Calculated properties

C2 Sb2 Ti3 Zr1 in #156 was studied in DFT (r2SCAN), where its energy above the convex hull equals 59 meV atom⁻¹, its cohesive energy equals 5.79 eV atom⁻¹, its DOS at E_F equals 0.64 per eV per atom, its bare electronic specific heat coefficient γ equals 12.00 mJ/(mol K²), its volumetric mass density equals 6.65 g cm⁻³ and its spin-orbit-corrected formation energy per atom equals -0.785 eV atom⁻¹.
Ca2 O7 Pt2 in #227 was studied in DFT (r2SCAN), where its energy above the convex hull equals 39 meV atom⁻¹, its cohesive energy equals 4.81 eV atom⁻¹, its DOS at E_F equals 0.49 per eV per atom, its bare electronic specific heat coefficient γ equals 12.8 mJ/(mol K²), its volumetric mass density equals 7.25 g cm⁻³ and its spin-orbit-corrected formation energy per atom equals -1.620 eV atom⁻¹.
Ba4 Bi3 Sn9 in #194 was studied in DFT (r2SCAN), where its energy above the convex hull equals 39 meV atom⁻¹, its cohesive energy equals 3.29 eV atom⁻¹, its DOS at E_F equals 0.44 per eV per atom, its bare electronic specific heat coefficient γ equals 16.6 mJ/(mol K²), its volumetric mass density equals 7.05 g cm⁻³ and its spin-orbit-corrected formation energy per atom equals -0.515 eV atom⁻¹.
Al1 Pt1 U1 in #189 was studied in DFT (r2SCAN), where its energy above the convex hull equals 0.0 meV atom⁻¹, its cohesive energy equals 5.79 eV atom⁻¹, its DOS at E_F equals 0.57 per eV per atom, its bare electronic specific heat coefficient γ equals 4.05 mJ/(mol K²), its volumetric mass density equals 12.8 g cm⁻³ and its spin-orbit-corrected formation energy per atom equals -0.901 eV atom⁻¹. Experiment gives it a Sommerfeld coefficient of 69 mJ/(mol K²) (from the heat capacity, on a single crystal).